compound & space group & case & experiment & theory & remark & result \\
\hline
Au$_{6}$NbHf & C2/m & - & - & r2SCAN & - & L* 75; CIE 1976 a* coordinate 0.00; CIELAB b* (+ yellow, − blue) 5; C*$_{ab}$ 5 \\
GaRe$_{5}$ & Cmmm & - & - & MS-B86bl & - & formation energy from the elements 0.18 eV/atom \\
Sr3SbAs & P21/c & - & - & r2SCAN and r2SCAN+rVV10 & - & maximum polar-mode LO frequency ω$_{LO}$ 192 cm⁻¹ \\
monoclinic hafnium oxide & P2$_{1}$/c & Ta-for-Hf substitution adjacent to a C-for-O substitution & - & r2SCAN & the host may rearrange around C_O–Ta_Hf(+5); C_O–Ta_Hf(+5) may not be converged & E$_{b}$ ((C$_\text{O}$–Ta$_\text{Hf}$) (q = +5) from C$_\text{O}$ (q = +4) + Ta$_\text{Hf}$ (q = +1), energy cost of separating the pair) -0.78 eV \\
Ba$_2$LuWO$_6$ & C2/m & - & - & HSE06 & - & lowest optical-branch frequency at the BZ center (negative for an imaginary mode) 97.28 cm⁻¹ \\
VSnInBr$_{6}$ & P312 & - & - & HSE06 & - & theoretical E$_{g}$^dir 0.69 eV \\
ZnHg$_{2}$Cd$_{2}$S$_{5}$ & R3m & - & - & HISS & - & theoretical band gap E$_{g}$ 1.60 eV \\
NiPd5Al2 & Pbam & - & - & r2SCAN & - & maximum ρλ over the transport axes 17.8 ×10⁻¹⁶ Ω m²; current spin polarization 38 % \\
2H-tungsten diselenide & P6$_{3}$/mmc & vacancy on the W sublattice & - & HSE06 & - & charge-state transition level (0/-1) referenced to the VBM 0.46 eV; charge-state transition level (0/-1) under the CBM 0.99 eV; charge-state transition level (-1/-2) referenced to the VBM 0.92 eV; charge-state transition level (-1/-2) under the CBM 0.52 eV; charge-state transition level (-2/-3) referenced to the VBM 1.39 eV; charge-state transition level (-2/-3) under the CBM 0.05 eV \\
monoclinic Cu2SiS3 & Cc & +3% biaxial strain in the (001) plane, other dimensions held & unstrained Cu2SiS3 (Cc): band gap 2.56 eV (powder) & B3LYP & - & theoretical minimum direct band gap 2.602 eV \\
Zr$_{2}$Mg & R$\bar{3}$m & - & - & r2SCAN & - & optical absorption per unit volume of a small spherical particle in water between 400 and 700 nm 13 μm²/μm³; optical absorption per unit volume of a small spherical particle in water between 700 and 1350 nm 3.9 μm²/μm³ \\
VAg$_{3}$F$_{8}$ & C222 & neutral vacancy on the Ag sublattice (2-fold site), 36-atom cell & - & v2-sregTM & - & DOS within ~0.4 eV of E$_{F}$ 0.405 states/eV per atom; spin polarization near E$_{F}$ -30.60 %; net μ$_{spin}$ per cell 0.987 μB; largest atomic spin magnetic moment 0.162 μB \\
CrZn$_{2}$F$_{6}$ & P2$_{1}$/c & - & - & r2SCAN+U & - & magnitude of C$_{Q}$(Cr) 25.3 MHz; position of the highest-frequency peak in the chromium NQR spectrum 13.1 MHz \\
Na$_{6}$AsPS$_{8}$ & Pm & +1% uniaxial strain along [001] & - & r2SCAN & - & length of lattice vector a 6.703 Å; unit cell dimension b 8.476 Å; cell length c 7.396 Å; mass per unit volume 1.977 g cm⁻³; average nearest-neighbour interatomic distance 2.327 Å; minimum first-shell coordination distance d$_{min}$ of P 2.037 Å \\
NbLi$_{4}$RbO$_{5}$ & P$\bar{1}$ & - & - & r2SCAN & - & electric field gradient V$_{zz}$ at Rb -5.64 ×10²¹ V/m²; η of the EFG at Rb 0.65; magnitude of C$_{Q}$(Rb) 18.2 MHz; position of the highest-frequency peak in the rubidium NQR spectrum 9.72 MHz; electric field gradient V$_{zz}$ at Nb 14.0 ×10²¹ V/m²; η of the EFG at Nb 0.30 \\
AuY$_{2}$Si$_{3}$ & Fmmm & - & - & r2SCAN & - & theoretical band gap with SOC 0.00 eV \\